Computed values

Within DFT-r2SCAN, AlCsSiO₄ in Pna2₁, orthorhombic is found to have a dω/dP of the highest-frequency phonon of 7.7 cm-1/GPa, a Grüneisen parameter γ_i of the highest-wavenumber mode of 0.33, a minimum mode Grüneisen parameter for frequencies at or above 50 cm-1 of -1.3 and a K_0 of 49 GPa. Measurements on AlCsSiO4 (Pna21) find a bulk modulus of 42 GPa (ABW framework type zeolite, orthorhombic, 298 K, third-order Birch-Murnaghan fit, synchrotron powder X-ray diffraction).
Within r2SCAN+U, calcium-ferrite-type CaCr₂O₄ is found to have a dω/dP of the highest-frequency phonon of 4.5 cm-1/GPa, a Grüneisen parameter γ_i of the highest-wavenumber mode of 1.25, a minimum mode Grüneisen parameter for frequencies at or above 50 cm-1 of 0.4 and a K_0 of 194 GPa. When it is measured, the bulk modulus is 183 GPa (295 K, synchrotron X-ray diffraction to 16.2 GPa).
L21 SnNi₂Mg was studied in DFT-r2SCAN, where its dω/dP of the highest-frequency phonon equals 3.7 cm-1/GPa, its Grüneisen parameter γ_i of the highest-wavenumber mode equals 1.64, its minimum mode Grüneisen parameter for frequencies at or above 50 cm-1 equals 1.64 and its K_0 equals 129 GPa.
Al₅GaCo₆ in Cmmm, orthorhombic was studied in DFT-r2SCAN, where its dω/dP of the highest-frequency phonon equals 3.6 cm-1/GPa, its Grüneisen parameter γ_i of the highest-wavenumber mode equals 1.50, its minimum mode Grüneisen parameter for frequencies at or above 50 cm-1 equals 1.4 and its K_0 equals 175 GPa.
Within DFT-r2SCAN, YScO2(O2) in Cm is found to have a dω/dP of the highest-frequency phonon of 4.2 cm-1/GPa, a Grüneisen parameter γ_i of the highest-wavenumber mode of 0.79, a minimum mode Grüneisen parameter for frequencies at or above 50 cm-1 of 0.79 and a K_0 of 171 GPa.
ZrPbO₄ in I4₁/a, tetragonal was studied in DFT-r2SCAN, where its dω/dP of the highest-frequency phonon equals 4.2 cm-1/GPa, its Grüneisen parameter γ_i of the highest-wavenumber mode equals 1.07, its minimum mode Grüneisen parameter for frequencies at or above 50 cm-1 equals -0.05 and its K_0 equals 169 GPa.
Ru₃YSi₂ in P6/mmm, hexagonal was studied in DFT-r2SCAN, where its dω/dP of the highest-frequency phonon equals 4.8 cm-1/GPa, its Grüneisen parameter γ_i of the highest-wavenumber mode equals 2.12, its minimum mode Grüneisen parameter for frequencies at or above 50 cm-1 equals -0.3 and its K_0 equals 192 GPa.
ordered Ba₀.₅Ca₀.₅As in P-6m2, hexagonal was studied in r2SCAN+rVV10, where its dω/dP of the highest-frequency phonon equals 4.3 cm-1/GPa, its Grüneisen parameter γ_i of the highest-wavenumber mode equals 0.83, its minimum mode Grüneisen parameter for frequencies at or above 50 cm-1 equals 0.83 and its K_0 equals 44 GPa.
Within DFT-r2SCAN, Sn₆V₆Gd in P6/mmm, hexagonal is found to have a dω/dP of the highest-frequency phonon of 5.2 cm-1/GPa, a Grüneisen parameter γ_i of the highest-wavenumber mode of 1.61, a minimum mode Grüneisen parameter for frequencies at or above 50 cm-1 of 0.9 and a K_0 of 87 GPa.
antifluorite Li2S in Fm-3m was studied in DFT-r2SCAN, where its dω/dP of the highest-frequency phonon equals 11.3 cm-1/GPa, its Grüneisen parameter γ_i of the highest-wavenumber mode equals 1.24, its minimum mode Grüneisen parameter for frequencies at or above 50 cm-1 equals 1.24 and its K_0 equals 42 GPa. Experimentally, it has a bulk modulus of 52 GPa.
Within DFT-r2SCAN, Ni₁₃Dy₃B₂ in P6/mmm, hexagonal is found to have a dω/dP of the highest-frequency phonon of 4.8 cm-1/GPa, a Grüneisen parameter γ_i of the highest-wavenumber mode of 1.29, a minimum mode Grüneisen parameter for frequencies at or above 50 cm-1 of -0.3 and a K_0 of 172 GPa.
Gd3Sb5O12 in I-43m was studied in DFT-r2SCAN, where its dω/dP of the highest-frequency phonon equals 4.2 cm-1/GPa, its Grüneisen parameter γ_i of the highest-wavenumber mode equals 0.42, its minimum mode Grüneisen parameter for frequencies at or above 50 cm-1 equals 0.15 and its K_0 equals 68 GPa.
NiCr₂O₄ (nickel chromite) in Ima2, orthorhombic was studied in r2SCAN+U, where its dω/dP of the highest-frequency phonon equals 4.7 cm-1/GPa, its Grüneisen parameter γ_i of the highest-wavenumber mode equals 1.29, its minimum mode Grüneisen parameter for frequencies at or above 50 cm-1 equals 0.0 and its K_0 equals 189 GPa. Experiment gives NiCr2O4 (I41/amd) a bulk modulus of 183 GPa (powder, 300 K, synchrotron XRD in helium-loaded diamond-anvil cell).
Within DFT-r2SCAN, α-BaZrP₂O₈ is found to have a dω/dP of the highest-frequency phonon of 4.0 cm-1/GPa, a Grüneisen parameter γ_i of the highest-wavenumber mode of 0.18, a minimum mode Grüneisen parameter for frequencies at or above 50 cm-1 of -3.1 and a K_0 of 53 GPa.
Rh₃La₇ in P6₃mc, hexagonal was studied in DFT-r2SCAN, where its dω/dP of the highest-frequency phonon equals 2.7 cm-1/GPa, its Grüneisen parameter γ_i of the highest-wavenumber mode equals 0.90, its minimum mode Grüneisen parameter for frequencies at or above 50 cm-1 equals -0.4 and its K_0 equals 45 GPa.
Within DFT-r2SCAN, ordered TiGe₀.₂₅Si₁.₇₅ in I2₁2₁2₁, orthorhombic is found to have a dω/dP of the highest-frequency phonon of 4.7 cm-1/GPa, a Grüneisen parameter γ_i of the highest-wavenumber mode of 1.56, a minimum mode Grüneisen parameter for frequencies at or above 50 cm-1 of 1.0 and a K_0 of 143 GPa.
Within DFT-r2SCAN, B2 PdCu in Pm-3m is found to have a dω/dP of the highest-frequency phonon of 2.8 cm-1/GPa, a Grüneisen parameter γ_i of the highest-wavenumber mode of 2.28, a minimum mode Grüneisen parameter for frequencies at or above 50 cm-1 of 2.28 and a K_0 of 173 GPa.
Within DFT-r2SCAN, Pt₇Mn in Fm-3m, cubic is found to have a dω/dP of the highest-frequency phonon of 2.1 cm-1/GPa, a Grüneisen parameter γ_i of the highest-wavenumber mode of 2.65, a minimum mode Grüneisen parameter for frequencies at or above 50 cm-1 of 1.7 and a K_0 of 249 GPa.
BiOS in I4/mmm, tetragonal was studied in r2SCAN+rVV10, where its dω/dP of the highest-frequency phonon equals 6.1 cm-1/GPa, its Grüneisen parameter γ_i of the highest-wavenumber mode equals 0.97, its minimum mode Grüneisen parameter for frequencies at or above 50 cm-1 equals 0.7 and its K_0 equals 82 GPa.
Within DFT-r2SCAN, CuMg2GaS4 in I-42m is found to have a dω/dP of the highest-frequency phonon of 9.4 cm-1/GPa, a Grüneisen parameter γ_i of the highest-wavenumber mode of 1.75, a minimum mode Grüneisen parameter for frequencies at or above 50 cm-1 of -0.4 and a K_0 of 70 GPa.
Within DFT-r2SCAN, RuAl6 in Cmcm is found to have a dω/dP of the highest-frequency phonon of 5.4 cm-1/GPa, a Grüneisen parameter γ_i of the highest-wavenumber mode of 1.44, a minimum mode Grüneisen parameter for frequencies at or above 50 cm-1 of 0.9 and a K_0 of 122 GPa.
Al₁₀V in Fd-3m, cubic was studied in DFT-r2SCAN, where its dω/dP of the highest-frequency phonon equals 7.1 cm-1/GPa, its Grüneisen parameter γ_i of the highest-wavenumber mode equals 1.55, its minimum mode Grüneisen parameter for frequencies at or above 50 cm-1 equals 0.3 and its K_0 equals 96 GPa.
CuSeO₄·H₂O in P-1, triclinic was studied in DFT-r2SCAN, where its dω/dP of the highest-frequency phonon equals -4.2 cm-1/GPa, its Grüneisen parameter γ_i of the highest-wavenumber mode equals -0.04, its minimum mode Grüneisen parameter for frequencies at or above 50 cm-1 equals -0.19 and its K_0 equals 35 GPa.
Within DFT-r2SCAN, ZrTi2O6 in Cm is found to have a dω/dP of the highest-frequency phonon of 4.0 cm-1/GPa, a Grüneisen parameter γ_i of the highest-wavenumber mode of 0.87, a minimum mode Grüneisen parameter for frequencies at or above 50 cm-1 of -1.25 and a K_0 of 177 GPa.
Within DFT-r2SCAN, MnB₄ (manganese tetraboride) in Immm, orthorhombic is found to have a dω/dP of the highest-frequency phonon of 4.2 cm-1/GPa, a Grüneisen parameter γ_i of the highest-wavenumber mode of 1.17, a minimum mode Grüneisen parameter for frequencies at or above 50 cm-1 of 0.41 and a K_0 of 277 GPa. When MnB4 (monoclinic, Peierls-distorted, P21/c) is measured, the bulk modulus is 254 GPa (synchrotron powder X-ray diffraction in diamond anvil cell).
MnCr2O8 in P-3 was studied in r2SCAN+U+rVV10, where its dω/dP of the highest-frequency phonon equals 1.1 cm-1/GPa, its Grüneisen parameter γ_i of the highest-wavenumber mode equals 0.03, its minimum mode Grüneisen parameter for frequencies at or above 50 cm-1 equals -0.02 and its K_0 equals 30 GPa.
CaSc₂O₄ (calcium scandate) in Cmcm, orthorhombic was studied in DFT-r2SCAN, where its dω/dP of the highest-frequency phonon equals 5.5 cm-1/GPa, its Grüneisen parameter γ_i of the highest-wavenumber mode equals 1.30, its minimum mode Grüneisen parameter for frequencies at or above 50 cm-1 equals 0.82 and its K_0 equals 161 GPa.
Within r2SCAN+rVV10, cubic mercuric telluride in F-43m, cubic is found to have a dω/dP of the highest-frequency phonon of 6.0 cm-1/GPa, a Grüneisen parameter γ_i of the highest-wavenumber mode of 2.50, a minimum mode Grüneisen parameter for frequencies at or above 50 cm-1 of 2.5 and a K_0 of 43 GPa. As measured, HgTe (F-43m) has a bulk modulus of 42.3 GPa (zincblende).
Within DFT-r2SCAN, CoFe₃ in P4/mmm, tetragonal is found to have a dω/dP of the highest-frequency phonon of 3.4 cm-1/GPa, a Grüneisen parameter γ_i of the highest-wavenumber mode of 2.03, a minimum mode Grüneisen parameter for frequencies at or above 50 cm-1 of 1.27 and a K_0 of 193 GPa.
TiS₃ (titanium trisulfide) in P2₁/m, monoclinic was studied in r2SCAN+rVV10, where its dω/dP of the highest-frequency phonon equals -0.4 cm-1/GPa, its Grüneisen parameter γ_i of the highest-wavenumber mode equals -0.03, its minimum mode Grüneisen parameter for frequencies at or above 50 cm-1 equals -0.05 and its K_0 equals 39 GPa.
Within r2SCAN+rVV10, TeO2 in C2/c is found to have a dω/dP of the highest-frequency phonon of 7.1 cm-1/GPa, a Grüneisen parameter γ_i of the highest-wavenumber mode of 0.30, a minimum mode Grüneisen parameter for frequencies at or above 50 cm-1 of -0.1 and a K_0 of 29 GPa. Experiment gives TeO2 (P41212) a bulk modulus of 46 GPa.
Within DFT-r2SCAN, Ti₄GeN₃ in P6₃/mmc, hexagonal is found to have a dω/dP of the highest-frequency phonon of 3.8 cm-1/GPa, a Grüneisen parameter γ_i of the highest-wavenumber mode of 1.50, a minimum mode Grüneisen parameter for frequencies at or above 50 cm-1 of 1.2 and a K_0 of 225 GPa.